Potassium (K)'s electron affinity is 48 kJ/mol. The electron affinity of the calcium (Ca) atom is 2.4 kJ/mol. Scandium (Sc) has an electron affinity of 17 kJ/mol. The electron affinity of titanium (Ti) is 7.3 kJ/mol. The measured electron affinity of vanadium (V) is 51 kJ/mol. Chromium (Cr)'s electron affinity is 65 kJ/mol.